francisite-type BiCu₃O₂(SeO₃)₂I by r2SCAN+rVV10 (remark: without LO-TO splitting) => maximum zone-center phonon frequency (no LO-TO splitting) 826 cm⁻¹
CsK2OI in P4/mmm by sX-LDA => mean atomic volume 31.0 Å³ per atom
Mg₂TeSe in P3m1, #156 by r2SCAN+rVV10 => E_form -1.22 eV per atom
BiFe₂InO₆ in R3, #146 by HSE06 => computed min. direct gap 2.79 eV, computed Eg (with SOC) 2.74 eV
ZnAlON in Pmc2₁, #26 by HSE06 => computed band gap Eg 3.48 eV
(001)-oriented SrP₂ surface in P2₁/c, #14, outermost layer half a layer of Sr, subsurface P by r2SCAN => vertical relaxation of surface strontium (negative towards the centre of the slab) -0.56 Å
ZrWS₃Se in P3m1, #156 by r2SCAN+rVV10 => mean atomic volume 20.9 Å³ per atom
trilithium heptaphosphide in P2₁2₁2₁, #19, S_P, crystallographic site 4a located at 0.03, 0.93, 0.23 by r2SCAN with HSE06 band edges (remark: further charges may be stable) => emission FWHM at room temperature for hole capture in charge state -1 0.50 eV
BaPtTe in P6̄m2, #187 by r2SCAN+rVV10 => bulk modulus B0 66 GPa
VCr₇ in I4/mmm, #139 by PBEsol => lowest Γ-point phonon frequency excluding acoustic modes (imaginary reported as negative) 191.8 cm⁻¹
Hf₂AgAu in Pmma, #51 by r2SCAN => absorptive part of the interband relative permittivity at 3 eV 21, absorptive part of the interband relative permittivity at 5 eV 6.4
CdZn3O4 in R3m, -2.4% biaxial strain in the (11-20) plane, other dimensions held by LDA (remark: doubtful: the gap is so narrow that the bands may be crossed or inverted) => computed band gap Eg 0.13 eV; vs observed: CdZn3O4 (alloy, P63mc): band gap = 2.46 eV (film, near-band-edge luminescence)
HfAu₄Al₃ in R3̄m, #166 by r2SCAN => absorptive part of the interband relative permittivity at 0.5 eV 69, absorptive part of the interband relative permittivity at 0.75 eV 69, absorptive part of the interband relative permittivity at 1 eV 37, absorptive part of the interband relative permittivity at 1.25 eV 34, absorptive part of the interband relative permittivity at 1.5 eV 30, absorptive part of the interband relative permittivity at 2 eV 27
Sc₂NiAs in Amm2, #38 by BEEF-vdW => average DOS within approximately ±0.2 eV of the Fermi level 0.689 states/eV per atom, mean Fermi speed 2.528 10⁵ m/s
KCuO2 in Cmcm by r2SCAN => net magnetization 0.00 μB/atom
Cs₂TlHCl₆ in I4mm, #107 by r2SCAN+rVV10 => centroid of the occupied H 1s PDOS (E_VBM = 0) -5.56 eV, occupation n_3p per Cl atom 5.5, centroid of the occupied Cl 3p PDOS (E_VBM = 0) -1.20 eV